DFT results

LiAg2TaSe4 [P-42m] | PET-OMat-S (machine-learned potential) | lowest ω_opt(Γ) (< 0 if imaginary): 41.22 cm⁻¹
K₂CdSn [Cmcm] | DFT (PBEsol) | lowest ω_opt(Γ) (< 0 if imaginary): 48.43 cm⁻¹
ZrTiPbS₂ [Cmcm] | HSE06 hybrid DFT | lowest ω_opt(Γ) (< 0 if imaginary): -145.2 cm⁻¹
CuSn₂GaO₄ [C2/m], uniaxial [001] strain of +1% | HSE12s | lowest ω_opt(Γ) (< 0 if imaginary): 80.19 cm⁻¹
AlNbO₄ (aluminum niobate) [Pnc2] | DFT (PBEsol) | lowest ω_opt(Γ) (< 0 if imaginary): 144.1 cm⁻¹
Ta₄Cu [Fmmm] | r2SCAN meta-GGA | lowest ω_opt(Γ) (< 0 if imaginary): 46.30 cm⁻¹
orthorhombic yttrium orthoaluminate, biaxially strained by -0.8% in the (001) plane | DFT (PBEsol) | lowest ω_opt(Γ) (< 0 if imaginary): 129.2 cm⁻¹ | orientationally averaged electronic relative permittivity εr,∞: 4.163 | direction-averaged n(0): 2.040; vs expt.: unstrained YAlO3 (Pnma): refractive index = 1.95 (single crystal, at 370 nm, Ce-activated); unstrained YAlO3 (orthorhombic distorted perovskite (Pbnm), Pnma): electronic permittivity = 3.7 (single crystal, along c, 300 K, spectroscopic ellipsometry)
KLiCdO₂ [C2/m] | r2SCAN meta-GGA | lowest ω_opt(Γ) (< 0 if imaginary): 54.08 cm⁻¹ | orientationally averaged electronic relative permittivity εr,∞: 3.480 | direction-averaged n(0): 1.865